Values from experiment

formula	cell volume V (experimental) [Å³]
Cs2KScCl6 (elpasolite, Fm-3m, 40 atoms per cell)	1285
GdRu3B2 (hexagonal CeCo3B2 type, P6/mmm, 6 atoms per cell)	79.29
Ti3SiC2 (P63/mmc, Z = 2)	144.2
Pb4Fe3O8Br (P4/mmm, Z = 1, 295 K, neutron powder diffraction)	239.7
MnF2 (rutile, P42/mnm, 6 atoms per cell, powder, 483 K, X-ray diffraction)	78.93
Ba2TbNbO6 (I4/m, 20 atoms per cell, diffraction)	303.7
NaMgSb (P4/nmm, Z = 2, diffraction)	165.4
TbPO4 (I41/amd, 24 atoms per cell, diffraction)	291.1
Ba2ZnWO6 (Fm-3m, Z = 4, powder XRD)	535.1
CdTe (wurtzite, P63mc, Z = 2, 298 K)	135.1
YMg2 (P63/mmc, 12 atoms per cell, diffraction)	307.8
CsPbI3 (β, tetragonal perovskite, P4/mbm, 10 atoms per cell, high-temperature phase)	490.8
CaF2 (Fm-3m, 12 atoms per cell, 100 K, diffraction)	162
W (bcc, Im-3m, 2 atoms per cell, x-ray powder diffraction)	31.73
AgMgF3 (cubic perovskite, Pm-3m, Z = 1)	60.14
PbTiO3 (tetragonal, P4mm, Z = 1)	63.27